DFT results

## KCuSe4 (P213)
DFT-r2SCAN results
V/N: 31.1 Å³ per atom

## ScTa2Zn6 (P6/mmm)
DFT-PBEsol results
V/N: 15.3 Å³ per atom

## Ta8Cu (I4/mmm)
DFT-HSE06 results
V/N: 17.5 Å³ per atom

## YTh2N2 (P-3m1)
DFT-r2SCAN results
V/N: 19.9 Å³ per atom

## La2Ni15Au2 (R-3m)
DFT-r2SCAN results
V/N: 13.5 Å³ per atom

## HfSn2S3Se3 (R3)
r2SCAN+D3(BJ) results
V/N: 24.8 Å³ per atom

## Cd2Zn2SeTe3 (P-4m2)
BEEF-vdW results
V/N: 31.9 Å³ per atom

## La4Rh3Au (Pmm2)
DFT-r2SCAN results
V/N: 24.6 Å³ per atom

## ordered In0.25Ga0.75N (Pmm2), at a pressure of 8 GPa
GFN1-xTB (tight binding) results
V/N: 12.8 Å³ per atom

## Ca3Se2S (P-3m1)
r2SCAN+rVV10 results
V/N: 24.8 Å³ per atom

## Hf4ZnInN2 (P-6m2)
DFT-HSE06 results
V/N: 16.2 Å³ per atom

## WVSTe3 (P3m1), no spin
rev-vdW-DF2 results
V/N: 23.2 Å³ per atom

## Ca2MoInN (P4/mmm)
mBEEF results
remark: doubtful: the cell isn't fully relaxed
V/N: 20.8 Å³ per atom

## CdMg3ZnS2Te3 (Cm), (001) plane strained biaxially by -1.6%
MACE-MPA-0 (machine-learned potential) results
V/N: 28.9 Å³ per atom

## Cu2HgTiS4 (I-42m), +2.25% uniaxial strain along [100]
WC results
V/N: 20.0 Å³ per atom

## Ga2AlS4 (R-3m), ISPIN = 1
r2SCAN+rVV10 results
V/N: 20.4 Å³ per atom

## La5Ga3 (I4/mcm)
DFT-r2SCAN results
V/N: 29.9 Å³ per atom
observed: La5Ga3 (P4/ncc): volume 30.02 Å³/atom (diffraction)

## C4MnNO5 (C2/c)
r2SCAN+D3(BJ) results
V/N: 14.9 Å³ per atom

## B2AsBi (R3m), under uniaxial strain of +2% in the [11-20] direction
PET-MAD-S 1.6+D3(BJ) (machine-learned potential) results
V/N: 17.1 Å³ per atom

## CeNi2F8 (C2/m)
r2SCAN+U results
V/N: 10.5 Å³ per atom

## Ta2MoIr (Fm-3m)
PET-MAD-S 1.6 (machine-learned potential) results
V/N: 16.4 Å³ per atom

## NbMnNi4 (C2/m)
DFT-r2SCAN results
V/N: 12.1 Å³ per atom

## LiAuF4 (C2/c)
DFT-r2SCAN results
V/N: 12.8 Å³ per atom
observed: volume 12.22 Å³/atom (diffraction)

## hcp Ar (P63/mmc), at 2 GPa
HSE06+D3 results
V/N: 30.9 Å³ per atom